HSE06 hybrid DFT predicts that AcTe2 in P21/c, No. 14 has a calculated E_gap of 0.35 eV. WC predicts that Cd4SSe2Te in P-4m2, No. 115 (at 4 gigapascals) has a cell volume per atom of 27.3 Å³/atom. r2SCAN meta-GGA predicts that Cs2PF8 in C2/m, No. 12 has a Vzz at the Cs nucleus of -8.23 ×10²¹ V/m², a quadrupole asymmetry parameter for cesium of 0.83, a modulus of the cesium nuclear quadrupole coupling e²Qq/h of 0.682 MHz, a highest Cs NQR frequency of 0.135 MHz, a Vzz at the P nucleus of -1.09 ×10²¹ V/m² and a quadrupole asymmetry parameter for phosphorus of 0.08. r2SCAN with HSE06 band edges gives ZrO2 covered by largely disordered Pb3Al, with 7 interfacial O atoms per nm² (remark: a learned potential made the glass; doubtful) a φBp of 3.363 eV. r2SCAN+rVV10 gives HgCu2SiTe3Se in Cm, No. 8 a band gap pressure coefficient of 16.3 meV/GPa, a calculated volume deformation potential of the band gap aV of -0.96 eV, a calculated V(∂Eg^dir/∂V) of -2.37 eV and an incompressibility K of 59.1 GPa. HSE06 + spin-orbit coupling predicts that CB electrons in WZnO4 in P2/c, No. 13 has a thermopower at room temperature for a doping level of 1e+18 cm⁻³ of -544 μV/K, a thermopower at room temperature for a doping level of 1e+19 cm⁻³ of -347 μV/K, a thermopower at room temperature for a doping level of 1e+20 cm⁻³ of -166 μV/K and a thermopower at room temperature for a doping level of 1e+21 cm⁻³ of -54 μV/K. r2SCAN meta-GGA gives NiCoCr2 in Pmmm, No. 47 a wavelength of the reflectance dip of 700 nm and a reflectance at the dip of 53 %. r2SCAN meta-GGA gives Ta6W5Ga in Immm a Fermi-level DOS projected onto Ta 5d orbitals (per eV per Ta atom) of 0.49, a Fermi-level DOS projected onto W 5d orbitals (per eV per W atom) of 0.55, a Fermi-level DOS projected onto Ga 4s orbitals (per eV per Ga atom) of 0.049 and a Fermi-level DOS projected onto Ga 4p orbitals (per eV per Ga atom) of 0.27. r2SCAN meta-GGA gives Cs2CdCr4O14·2H2O in P-1, No. 2 a dNN(O–H) of 0.98 Å, a dNN(Cr–O) of 1.58 Å, a dNN(Cd–O) of 2.24 Å and a dNN(Cs–O) of 3.00 Å. HSE06 hybrid DFT predicts that a neutral missing Ru atom in Ru2LaGeN in Cmcm, No. 63 (30-atom simulation cell) has a mean density of states in a window of roughly ±0.4 eV centred on EF of 0.359 states/eV per atom. HSE06+D3 gives La10OSe14 in I41/acd, No. 142 a length of lattice vector a of 15.677 Å and a cell length c of 20.717 Å. In the lab, it shows a = 15.888, c = 21.014 Å (153 K, diffraction). r2SCAN+rVV10 gives the (11-20) surface of NiSc7Br12 in R-3 (ending in Br over Br, Br and Sc) an outward shift δz of outer Br atoms with respect to mid-slab of -0.07 Å.